crystal  space group  theory  spin moment of cerium [μ_B]  observed
CeRhIn₅  P4/mmm  GGA-PBEsol  0.63  ordered moment = 0.59 μB (tetragonal HoCoGa5-type, single crystal, for Ce, neutron diffraction refinement)
zircon-type CeVO₄  -  optB86b-vdW  0.72  -